{"formula": "monoclinic Tl₂PbZrS₄", "sg": "C2/c, No. 15", "xc": "r²SCAN and r²SCAN+rVV10", "electronic contribution to the dielectric constant": 9.38, "lattice contribution to the permittivity ε_latt": 25.5, "index of refraction": 3.06, "optical birefringence": 0.090, "electronic zero-frequency reflectivity R(0)": 0.258, "clamped-ion polarisability [Å³ per formula unit]": 35.7}
{"formula": "18H-SiC", "xc": "DFT-HSE06", "electronic contribution to the dielectric constant": 6.46, "index of refraction": 2.54, "optical birefringence": 0.044, "electronic zero-frequency reflectivity R(0)": 0.190, "clamped-ion polarisability [Å³ per formula unit]": 3.18, "experimental value": "SiC (4H, P63mc): refractive index = 2.698 (at 498 nm); SiC (6-layer polytype, P63mc): size of the birefringence = 0.043 (at 589 nm, Thibault's sodium-light value); SiC (phase not stated): electronic permittivity = 6.7 (table mostly at 300 K)"}
{"formula": "tetragonal Zr₂RuPtSb₂", "sg": "I4̄2d, No. 122", "xc": "DFT-HSE06", "electronic contribution to the dielectric constant": 15.0, "index of refraction": 3.87, "optical birefringence": 0.006, "electronic zero-frequency reflectivity R(0)": 0.347, "clamped-ion polarisability [Å³ per formula unit]": 25.0}
{"formula": "protoenstatite (MgSiO₃)", "xc": "DFT-r2SCAN", "electronic contribution to the dielectric constant": 2.68, "lattice contribution to the permittivity ε_latt": 3.93, "index of refraction": 1.64, "optical birefringence": 0.004, "electronic zero-frequency reflectivity R(0)": 0.058, "clamped-ion polarisability [Å³ per formula unit]": 4.61, "experimental value": "size of the birefringence = 0.01 (protoenstatite, at 589 nm); MgSiO3 (Pbca): electronic permittivity = 2.69 (along b, 60 K, polarised infrared reflectance); MgSiO3 (enstatite): refractive index = 1.66 (at 589 nm, single listed value)"}
{"formula": "tetragonal FeGa₂Se₄", "sg": "I4̄, No. 82", "xc": "DFT-HSE06", "electronic contribution to the dielectric constant": 6.64, "electronic zero-frequency reflectivity R(0)": 0.194, "clamped-ion polarisability [Å³ per formula unit]": 26.7}
{"formula": "Sb3O3(BO3)", "sg": "P-1", "xc": "DFT-HSE06", "electronic contribution to the dielectric constant": 2.94, "minimum optical phonon frequency at q = 0 [cm^-1]": 13, "highest phonon frequency at Γ with the non-analytical term correction [cm^-1]": 1387}
{"formula": "hexagonal RbMnBr₃", "sg": "P6₃/mmc, No. 194", "xc": "r²SCAN+U+rVV10 and HSE06", "electronic contribution to the dielectric constant": 3.18, "lattice contribution to the permittivity ε_latt": 6.46, "index of refraction": 1.78, "optical birefringence": 0.049, "electronic zero-frequency reflectivity R(0)": 0.079, "clamped-ion polarisability [Å³ per formula unit]": 15.4}
{"formula": "monoclinic Cu₂HgSiSe₃S", "sg": "Cm, No. 8", "xc": "DFT-r2SCAN", "electronic contribution to the dielectric constant": 10.5, "lattice contribution to the permittivity ε_latt": 5.08, "index of refraction": 3.23, "optical birefringence": 0.228, "electronic zero-frequency reflectivity R(0)": 0.278, "clamped-ion polarisability [Å³ per formula unit]": 31.4}
{"formula": "trigonal CaZrTeO₆", "sg": "P3̄1c, No. 163", "xc": "DFT-HSE06", "electronic contribution to the dielectric constant": 3.39, "index of refraction": 1.84, "optical birefringence": 0.225, "electronic zero-frequency reflectivity R(0)": 0.088, "clamped-ion polarisability [Å³ per formula unit]": 13.0}
{"formula": "gamma-TeO₂", "xc": "DFT-HSE06", "electronic contribution to the dielectric constant": 4.33, "index of refraction": 2.08, "optical birefringence": 0.107, "electronic zero-frequency reflectivity R(0)": 0.123, "clamped-ion polarisability [Å³ per formula unit]": 5.97, "experimental value": "TeO2 (alpha, tetragonal paratellurite, P41212): electronic permittivity = 5.38 (single crystal, along c, 300 K, FT-IR reflectance); TeO2 (phase not stated): refractive index = 2.26 (at 633 nm, circularly polarised light); TeO2 (tellurite, Pbca): size of the birefringence = 0.35 (single crystal, at 671 nm)"}
{"formula": "monoclinic SrAs₂O₄", "sg": "C2/m, No. 12", "xc": "DFT-HSE06", "electronic contribution to the dielectric constant": 3.38, "index of refraction": 1.84, "optical birefringence": 0.346, "electronic zero-frequency reflectivity R(0)": 0.087, "clamped-ion polarisability [Å³ per formula unit]": 12.6}
{"formula": "triclinic Sr₂Ru₇O₁₈", "sg": "P1̄, No. 2", "xc": "PBEsol+U", "electronic contribution to the dielectric constant": 13.8, "lattice contribution to the permittivity ε_latt": 13.4, "index of refraction": 3.71, "optical birefringence": 0.285, "electronic zero-frequency reflectivity R(0)": 0.331, "clamped-ion polarisability [Å³ per formula unit]": 60.6}
{"formula": "orthorhombic LiSi₂N₃", "sg": "Cmc2₁, No. 36", "xc": "DFT-HSE06", "electronic contribution to the dielectric constant": 3.96, "index of refraction": 1.99, "optical birefringence": 0.040, "electronic zero-frequency reflectivity R(0)": 0.110, "clamped-ion polarisability [Å³ per formula unit]": 6.89}
{"formula": "CsZr2(AsO4)3", "sg": "R-3c", "xc": "DFT-r2SCAN", "electronic contribution to the dielectric constant": 3.12, "lattice contribution to the permittivity ε_latt": 7.31, "index of refraction": 1.77, "optical birefringence": 0.049, "electronic zero-frequency reflectivity R(0)": 0.077, "clamped-ion polarisability [Å³ per formula unit]": 29.4}
{"formula": "Ba2HfO4", "sg": "I4/mmm", "xc": "B3LYP", "electronic contribution to the dielectric constant": 3.82, "minimum optical phonon frequency at q = 0 [cm^-1]": 81, "highest phonon frequency at Γ with the non-analytical term correction [cm^-1]": 622}
{"formula": "orthorhombic Ba₃In₂WO₉", "sg": "Immm, No. 71", "xc": "DFT-HSE06", "electronic contribution to the dielectric constant": 4.22, "index of refraction": 2.05, "optical birefringence": 0.004, "electronic zero-frequency reflectivity R(0)": 0.119, "clamped-ion polarisability [Å³ per formula unit]": 26.8}
{"formula": "vaterite CaCO₃", "sg": "C2/c, No. 15", "xc": "DFT-HSE06", "electronic contribution to the dielectric constant": 2.52, "index of refraction": 1.59, "optical birefringence": 0.108, "electronic zero-frequency reflectivity R(0)": 0.051, "clamped-ion polarisability [Å³ per formula unit]": 5.02, "experimental value": "CaCO3 (calcite): refractive index = 1.658 (at 589 nm, one index of a birefringent crystal); CaCO3 (calcite, R-3c): electronic permittivity = 2.182 (along c, extrapolated from visible refractive index, refractive index dispersion), size of the birefringence = 0.172 (at 589 nm)"}
{"formula": "rhombohedral CaFe₂O(BO₃)₂", "sg": "R32, No. 155", "xc": "r²SCAN+U and HSE06", "electronic contribution to the dielectric constant": 2.91, "lattice contribution to the permittivity ε_latt": 3.32, "index of refraction": 1.71, "optical birefringence": 0.086, "electronic zero-frequency reflectivity R(0)": 0.068, "clamped-ion polarisability [Å³ per formula unit]": 15.9}
{"formula": "KH4F5", "sg": "I41/a", "xc": "DFT-r2SCAN", "electronic contribution to the dielectric constant": 1.67, "lattice contribution to the permittivity ε_latt": 2.10, "index of refraction": 1.29, "optical birefringence": 0.005, "electronic zero-frequency reflectivity R(0)": 0.016, "clamped-ion polarisability [Å³ per formula unit]": 5.41}
{"formula": "SrAg2InF8", "sg": "P-1", "xc": "DFT-HSE06", "electronic contribution to the dielectric constant": 5.19, "index of refraction": 2.28, "optical birefringence": 1.665, "electronic zero-frequency reflectivity R(0)": 0.152, "clamped-ion polarisability [Å³ per formula unit]": 23.7}
{"formula": "NaMnSb", "sg": "P4/nmm", "xc": "DFT-HSE06", "electronic contribution to the dielectric constant": 8.44, "index of refraction": 2.91, "optical birefringence": 0.387, "electronic zero-frequency reflectivity R(0)": 0.238, "clamped-ion polarisability [Å³ per formula unit]": 12.6}
{"formula": "tetragonal Li₈N₂Se", "sg": "I4₁md, No. 109", "xc": "DFT-r2SCAN", "electronic contribution to the dielectric constant": 4.97, "lattice contribution to the permittivity ε_latt": 13.6, "index of refraction": 2.23, "optical birefringence": 0.007, "electronic zero-frequency reflectivity R(0)": 0.145, "clamped-ion polarisability [Å³ per formula unit]": 16.6}
{"formula": "MnAl2Se2S2", "sg": "C2", "xc": "DFT-HSE06", "electronic contribution to the dielectric constant": 4.89, "index of refraction": 2.21, "optical birefringence": 0.019, "electronic zero-frequency reflectivity R(0)": 0.142, "clamped-ion polarisability [Å³ per formula unit]": 22.1}
{"formula": "tetragonal Ba₂YCu₃O₆", "xc": "PBEsol+U", "electronic contribution to the dielectric constant": 6.16, "lattice contribution to the permittivity ε_latt": 11.5, "index of refraction": 2.48, "optical birefringence": 0.419, "electronic zero-frequency reflectivity R(0)": 0.181, "clamped-ion polarisability [Å³ per formula unit]": 26.2}